Computed values

| crystal | space group | case | theory | calculated band-gap energy [eV] | observed |
|---|---|---|---|---|---|
| CdAlAsSe | No. 160 | - | G0W0 with spin-orbit coupling | 2.22 | - |
| ThB2O5 | No. 15 | - | hybrid DFT (HSE06) | 6.94 | - |
| ZnSc3Ru2 | P4/mmm | - | AM05 | 0.00 | - |
| Cu2ZnBr4 | No. 111 | pressurized to 4.5 GPa | TASK | 2.49 | - |
| CsAu | No. 63 | - | optB88-vdW | 0.21 | CsAu (Pm-3m): optical gap = 2.6 eV (optical absorption) |
| K3CeY3Se8 | No. 166 | - | r2SCAN+rVV10 | 1.11 | - |
| K2MnNb6Cl18 | No. 148 | - | hybrid DFT (HSE06) | 1.57 | - |
| Bi2Sn3Sb6 | No. 160 | - | MGGAC | 0.00 | - |
| ZnIn2GeN4 | No. 121 | - | G0W0 with spin-orbit coupling | 1.52 | - |
| Hf6CrSn2 | P-62m | - | DFT (LDA) | 0.00 | - |
| Rb3InO3 | No. 12 | - | DFT (r2SCAN) | 2.47 | - |
| HfZr3S8 | P2/m | sheet, 2 layers | r2SCAN+D3(BJ) | 1.47 | - |